When MnCmGeO5 in P-1, #2 is calculated with r2SCAN+U shifted to the HSE06 gap, the onset of direct absorption at 1 per μm is 3.19 eV, the computed onset above band gap is 0.25 eV, the onset of direct absorption at 10 per μm is 4.23 eV, the direct absorption at 589 nm is 0.00 per μm and the efficiency of an ideal solar cell 0.5 μm thick by direct absorption is 2.3 %.
When hexagonal cadmium(II) selenide is calculated with revPBE, the static dielectric constant is 11.8. In the lab, CdSe (P63mc) shows a static permittivity of 10 (300 K).
When SrRh(PO4)2 in C2/m, #12 is calculated with DFT (r2SCAN), the bulk over shear modulus is 1.81, the longitudinal sound speed is 5.76 km/s, the transverse sound speed is 3.25 km/s, the mean sound speed is 3.61 km/s, the Debye temperature is 461 K and the minimum lattice thermal conductivity is 1.3 W/(m K).
When beta-plumbous oxide in Pbcm, #57 is calculated with r2SCAN+rVV10 (remark: without LO-TO splitting), the highest zone-center phonon frequency is 443 cm⁻¹.
We ran r2SCAN+U on A-site-ordered perovskite LuCu3Fe4O12 and found that its field gradient's asymmetry (Fe) is 0.00, its field gradient Vzz (O) is 8.25 ×10²¹ V/m², its field gradient's asymmetry (O) is 0.91, its quadrupole coupling size (O) is 5.10 MHz and its highest NQR line (O) is 1.37 MHz.
When PdBiAs in P213 is calculated with DFT (r2SCAN), the volume is 21.9 Å³ per atom.
When the hexagonal MoTe2(0001)/tetragonal Ba4As2O(001) heterojunction is calculated with r2SCAN+rVV10 with HSE06 band edges, the valence offset (film less substrate) is -0.69 eV and the conduction offset (film less substrate) is -0.61 eV.
When La4AsO2 in I4/mmm, #139 is calculated with r2SCAN+rVV10 (remark: the magnetic order is undecided), the net magnetic moment is 0.09 μB per atom.
We ran DFT (r2SCAN) on Mg2Zn in P-62m, #189 and found that its absorption of a small sphere in water (400 to 700 nm) is 5.7 μm²/μm³ and its absorption of a small sphere in water (700 to 1350 nm) is 1.6 μm²/μm³.
When SrNi2In5 in Immm, #71 is calculated with DFT (r2SCAN), the field gradient Vzz (Sr) is 3.66 ×10²¹ V/m², the field gradient's asymmetry (Sr) is 0.24, the quadrupole coupling size (Sr) is 27.0 MHz, the highest NQR line (Sr) is 4.48 MHz, the field gradient Vzz (Ni) is 0.59 ×10²¹ V/m² and the field gradient's asymmetry (Ni) is 0.73.
We ran r2SCAN+rVV10 on ikunolite (Bi4S3) (remark: may be too low, without LO-TO splitting) and found that its highest phonon frequency is 247 cm-1.
We ran the RPA on formation and cohesion (on r2SCAN's orbitals) on Au2Be in I4/mmm and found that its cohesive energy by the RPA is 3.36 eV per atom and its formation energy by the RPA is -0.109 eV per atom.
We ran DFT (PBEsol) on IrCo5Ni in I4mm, #107 and found that its density of states within about 0.4 eV of the Fermi level is 1.254 states/eV per atom, its spin polarisation near the Fermi level is -40.72 % and its largest spin moment on one atom is 1.740 μB.
We ran LAK on TaPd in P4/nmm, #129 and found that its density of states within about 0.2 eV of the Fermi level is 0.466 states/eV per atom and its mean Fermi velocity is 5.362 10⁵ m/s.
When RbInAsH in P63mc, #186 is calculated with optB88-vdW (remark: doubtful: it includes the strain energy of another functional's geometry), the formation energy is -0.44 eV per atom.
When ordered SrMgAg2Al1.5In0.5 in Cm, #8 is calculated with DFT (r2SCAN), the volume is 23.1 Å³ per atom.
We ran DFT (r2SCAN) on Ca3CoN3 in P63/m, #176 and found that its elastic constant (C11) is 148 GPa, its elastic constant (C12) is 41.6 GPa, its elastic constant (C13) is 51.8 GPa, its elastic constant (C33) is 180 GPa and its elastic constant (C44) is 47.9 GPa.
When Mg2Au2Sn in P4/mbm, #127 is calculated with DFT (r2SCAN), the nearest neighbours (Mg–Au) is 2.77 Å and the nearest neighbours (Au–Sn) is 3.01 Å.
We ran r2SCAN+rVV10 shifted to the HSE06 gap on SbHCl6 in P-1, #2 and found that its refractive index at 589 nm (at 34° from c) is 1.86, its refractive index at 589 nm (at 48° from b) is 1.90 and its refractive index at 589 nm (at 54° from a) is 2.02.
We ran DFT (PBEsol) on In2Sb in P63/mmc, #194 (with the lattice vectors of In2Bi) and found that its computed band gap is 0.00 eV.
When amorphous 42.5La2O3·24.2Al2O3·33.3SiO2 is calculated with a learned potential, the density is 4.751 g/cm³, the number density is 67.713 atoms/nm³ and the mean coordination of the cations is 5.633.
When the tetragonal CaMoO4(101)/monoclinic In2Ge2O7(010) interface is calculated with r2SCAN+rVV10, the work of separation is 1.03 J/m², the shortest distance across is 2.15 Å and the interface dipole is -1.09 eV.
When hcp dysprosium in P63/mmc, #194 is calculated with BEEF-vdW, the longitudinal speed of sound is 3.00 km/s, the transverse speed of sound is 1.73 km/s and the Debye temperature is 181 K. Experiment gives it a longitudinal speed of sound of 3.07 km/s, a transverse speed of sound of 1.78 km/s and a Debye temperature of 158 K (298 K, calorimetric).
We ran r2SCAN+U+rVV10 on PbSnVCl6 in P-31c, #163 and found that its site moments (V) is 2.50 μB.